r²SCAN gives SrAu3Si [I4mm] a theoretical band gap of 0.0 eV.
r²SCAN predicts that β-strontium imide has an electron mass (along c) of 0.54 m_e, an electron mass (along b) of 0.70 m_e and an electron mass (along a) of 0.74 m_e.
r²SCAN gives a (111) slab of CsCl-type ScAu (terminated by a half layer of Au, with Sc beneath) a work function of 3.2 eV.
r2SCAN with HSE06 band edges gives Sr_{In} in cubic diindium trioxide (8a site (0, 0, 0), most favorable growth conditions for the defect) a formation energy with Fermi level at valence band top (charge 0) of 2.72 eV and a formation energy with Fermi level at valence band top (charge -1) of 3.64 eV.
r²SCAN gives La4CuAu3 [Pmm2] a nearest neighbours (Cu–Au) of 2.97 Å, a nearest neighbours (Au–Au) of 3.11 Å, a nearest neighbours (La–Cu) of 3.11 Å and a nearest neighbours (La–Au) of 3.14 Å.
r²SCAN predicts that NaBaYWO6 [F-43m] has a volume of 14 Å³ per atom.
PBEsol predicts that LaNdNi4Ge2Sb2 [Imma] has a formation energy of -0.8 eV per atom.
PBEsol predicts that Fe7Ni3 [C2/m] has a density of states within about 0.2 eV of the Fermi level of 1.235 states/eV per atom, a spin polarisation near the Fermi level of -3.95 %, a shear modulus (Hill average) of 69.59 GPa, a Young's modulus (Hill average) of 177.3 GPa, a largest spin moment on one atom of 2.308 μB and a Poisson's ratio (Hill average) of 0.274.
MACE-MPA-0 (machine-learned potential) predicts that ZnCdGe2P3As [P1] has a lowest optical phonon at the zone centre (negative if imaginary) of 63.25 cm⁻¹.
r²SCAN predicts that NiPdPtCu [P4mm] has a resistivity times mean free path along worst axis of 11.1 ×10⁻¹⁶ Ω m² and a spin polarisation of current of 41 %.
r2SCAN+rVV10 gives In(TeO3)F [P21/c] (at 300 K) a median speed (heat carriers along the best direction) of 1.6 km/s and a median lifetime (heat carriers along the best direction) of 11 ps.
r²SCAN predicts that V3W5 [Im-3m] (+1.2% axial strain in the [111] direction) has a lattice constant a of 6.206 Å, a density of 14.90 g/cm³, a mean distance to the nearest neighbour of 2.678 Å, a shortest distance from V to its first shell of neighbours of 2.678 Å, a longest distance from V to its first shell of neighbours of 2.716 Å and a mean transverse strain of -0.418 %.
In experiments on CuCl2 (C2/m), the volume is 21.92 Å³/atom (diffraction). rev-vdW-DF2 predicts that tolbachite (copper dichloride) has a volume of 22 Å³ per atom.
PBEsol predicts that LuZnAl [Imma] has a volume of 18 Å³ per atom.
r²SCAN predicts that Tm3Ir [Pnma] has a reflectance (450 nm) of 43 %, a reflectance (550 nm) of 49 %, a reflectance (633 nm) of 52 % and a reflectance (650 nm) of 52 %.
HISS+SOC predicts that TiAl2Si [I4/mmm] has a theoretical band gap of 0.0 eV.